## Hf9Pb4C6 (P-3m1)
r2SCAN+rVV10 results
heat of formation: -0.84 eV atom⁻¹

## ω-titanium, 4 GPa
GFN1-xTB (tight binding) results
lowest optical phonon frequency at Γ (imaginary shown as negative): -63.59 cm⁻¹

## Cd2Mn5Fe2S10 (P-1)
r2SCAN+rVV10 results
magnetization M: 0.00 Bohr magnetons per atom

## Li3NbSiN4 (I-4)
r²SCAN results
calculated density: 3.22 g/cm^3
decomposition energy ΔE_d (compound minus competing phases): 82 meV per atom
cohesion energy: 4.93 eV atom⁻¹

## BaFeAlO4 (P63)
r2SCAN+U results
highest magnetic moment on any atom: 3.75 Bohr magnetons
magnetization: 0.00 T
energetic preference for ferromagnetism over the lowest-lying alternative ordering: -5 meV per magnetic atom

## anatase TiO2 (I41/amd), +3% biaxial strain in the (110) plane
Buckingham (force field) results
mean atomic volume: 11.7 Å3/atom
observed: unstrained TiO2 (I41/amd): volume 12.01 Å³/atom (diffraction)

## Si3OCl4 (P21/m)
r2SCAN+D4 results
heat of formation: -1.36 eV atom⁻¹

## WVC (I-4m2)
r²SCAN results
heat of formation: -0.22 eV atom⁻¹

## Cu3FeSnS5 (Cm)
r²SCAN results
highest magnetic moment on any atom: 3.39 Bohr magnetons
magnetization: 0.00 T
energetic preference for ferromagnetism over the lowest-lying alternative ordering: -195 meV per magnetic atom

## barium tellurite (BaTeO3) (R3m)
HSE results
calculated bandgap: 2.86 eV
observed: BaTeO3 (P21/m): optical gap 3.8 eV (from a Tauc plot for direct transitions, at an unstated temperature, by diffuse reflectance, on a powder)

## YOs2Si2 (I4/mmm)
GGA-PBEsol results
N(E) within ~0.2 eV of E_F: 0.569 states/eV per atom
direction-averaged Drude plasma frequency: 4.976 eV
basal-plane Drude plasma energy ħω_p: 4.546 eV
c-axis Drude plasma frequency: 5.738 eV
direction-averaged ρλ: 11.15 10⁻¹⁶ Ω m²
ρλ perpendicular to the c-axis: 12.97 10⁻¹⁶ Ω m²

## La(HF2)3 (Pm-3)
HSE results
mean atomic volume: 10.0 Å3/atom

## Na3BS3 (C2/c)
r²SCAN results
heat of formation: -1.13 eV atom⁻¹

## Be5Ge3Si2N10 (P1)
GGA-PBE results
mean atomic volume: 9.1 Å3/atom

## LiAg2VO4 (I-42m)
r²SCAN results
magnetization M: 0.00 Bohr magnetons per atom

## ordered Cd0.5Zn0.5Se (R3m)
GGA-PBEsol results
heat of formation: -0.59 eV atom⁻¹

## MnCrS2 (Pmma)
r²SCAN results
calculated direct band gap: 0.42 eV

## cubic perovskite SrFeO3 (Pm-3m)
r2SCANh results
heat of formation: -2.27 eV atom⁻¹

## K3Fe2Cl9 (C2)
r2SCAN+U results
highest magnetic moment on any atom: 3.97 Bohr magnetons
magnetization: 0.00 T
energetic preference for ferromagnetism over the lowest-lying alternative ordering: -40 meV per magnetic atom

## YbAl2C2 (P-3m1)
r²SCAN results
remark: the magnetic order is undecided
highest magnetic moment on any atom: 0.20 Bohr magnetons
magnetization: 0.03 T
absolute spin polarisation at the Fermi level: 82 %
energetic preference for ferromagnetism over the lowest-lying alternative ordering: 1 meV per magnetic atom

## Be6Ti5N9 (R-3m)
r²SCAN results
calculated density: 4.26 g/cm^3
decomposition energy ΔE_d (compound minus competing phases): 47 meV per atom
cohesion energy: 6.00 eV atom⁻¹
N(E_F): 0.23 per eV per atom

## TaFeP (F-43m)
Slack's formula on r2SCAN's elastic constants results
lattice thermal conductivity estimated with the Slack equation at 300 K: 38.5 W/m-K

## ScInN2 (P4/nmm)
GGA-PBEsol results
lowest optical phonon frequency at Γ (imaginary shown as negative): 114.9 cm⁻¹

## CsUO3Br (P21/m)
r²SCAN results
magnetization M: 0.00 Bohr magnetons per atom

## scandium(III) fluoride (ScF3) (Pm-3m), compare: structure
GGA-PBE results
PBE-optimized volume: 16.77 Å3/atom
energy of formation calculated with the PBE functional: -3.966 eV atom⁻¹
observed: volume 16.15 Å³/atom (300 K, diffraction), formation enthalpy -1629.2 kJ/mol (298 K)

## AuAg2Sb (P-3m1)
PBEsol+D3(BJ) results
heat of formation: 0.09 eV atom⁻¹

## YbBeSi (P63/mmc)
r²SCAN results
calculated density: 6.62 g/cm^3
cohesion energy: 4.02 eV atom⁻¹
N(E_F): 1.44 per eV per atom

## lutetium disilicate (Lu2Si2O7) (C2/m)
a calculation of effective masses (r2SCAN on HSE06's structure, without spin-orbit coupling) results
m_h* along the lightest direction: 2.18 m_e
hole effective mass in the heaviest direction: 6.44 m_e
separation ΔE between the top valence band and the next lower band at the hole band edge: 0.25 eV
smallest vertical gap to the next band up among states near the conduction band edge: 1.48 eV
minimum energy spacing between the highest and second-highest valence bands near the band edge: 0.08 eV

## B4O5F2 (P1), pH: 7
a Pourbaix diagram (r2SCAN+rVV10, with tabulated energies of ions and oxides) results
thermodynamic driving force for aqueous decomposition at pH 7 and a potential of 1.23 V: 0.36 eV atom⁻¹
dissolved plus gaseous atom fraction on an O- and H-free basis (pH = 7, E = 1.23 V): 100 %
volume ratio of oxygen-containing solid products to the parent phase at pH 7 and 1.23 V: 0.0

## MgSb2 (I4/mcm)
r²SCAN results
calculated bandgap: 0.00 eV

## Cr2CCl2 (P-3m1)
r²SCAN results
heat of formation: -0.83 eV atom⁻¹

## Hg2UO4 (Cmmm)
r2SCAN+rVV10 results
magnetization M: 0.00 Bohr magnetons per atom